VGaO4 (space group C2/m) / r²SCAN (remark: without LO-TO splitting) / highest zone-center phonon frequency: 963 cm⁻¹
GeSiO4 (space group I4_1md) / GGA-PBEsol / lowest optical phonon at the zone centre (negative if imaginary): 183.0 cm⁻¹ / mean lattice thermal conductivity at 300 K: 30.59 W/(m K) / lattice thermal conductivity across the c axis at 300 K: 26.89 W/(m K) / lattice thermal conductivity along the c axis at 300 K: 37.99 W/(m K) / mean lattice thermal conductivity at 300 K with a single isotope of each element: 31.71 W/(m K)
SOCl2 (space group P2_1/c), pressurized to 2 GPa / r2SCAN+D3(BJ) (remark: doubtful) / mean electron effective mass: 2.24 electron masses
Mn2PtS6 (space group C2/m) / r2SCAN+rVV10 / bulk over shear modulus: 1.75 / longitudinal sound speed: 3.84 km/s / transverse sound speed: 2.19 km/s / mean sound speed: 2.43 km/s / Debye temperature: 271 K / minimum lattice thermal conductivity: 0.64 W/(m K)
ZnSrSb (space group C2/m) / r2SCAN+rVV10 / hole mass (along b): 0.31 m_e / hole mass (at 23° from [10−1]): 0.38 m_e / hole mass (at 4° from [101]): 1.3 m_e
Ba2GeTe2S2 (space group P2_1/m) / r2SCAN and r2SCAN+rVV10 / highest polar longitudinal frequency: 390 cm-1
Hf2Ag (space group I4/mmm), dilute Mn solute / r²SCAN (remark: it replaces Ag) / heat of solution at saturation: 0.69 eV / change of volume: -0.5 Å³ per solute atom / solute moment: 4.1 μB
ScCa2LiTe4 (space group P2/m) / r2SCAN+rVV10 / mean Bader basin volume (Li): 4.2 Å³ / mean Bader basin volume (Ca): 14.5 Å³ / mean Bader basin volume (Sc): 12.2 Å³ / mean Bader basin volume (Te): 46.0 Å³
Zn4Cu2Sr9O14 (space group C2/m) / r²SCAN / electron Frohlich coupling: 2.30 / electron polaron binding: 119 meV / electron polaron mass: 0.91 m_e / hole Frohlich coupling: 11.0 / mean longitudinal polar phonon: 50 meV
tetragonal ZnP2, uniaxially strained by -2.25% along [001] / HISS / computed smallest direct gap: 2.384 eV [experimental value: unstrained ZnP2 (P43212): smallest direct gap = 2.46 eV (at an unstated temperature)]
Ta4W (space group R-3m) / HSE03 / lowest optical phonon at the zone centre (negative if imaginary): 129.1 cm⁻¹
monoclinic Na2CO3 / r²SCAN (remark: has imaginary modes) / most imaginary phonon frequency: -72 cm-1 / highest phonon frequency: 1569 cm-1 / highest longitudinal phonon frequency at gamma: 1569 cm-1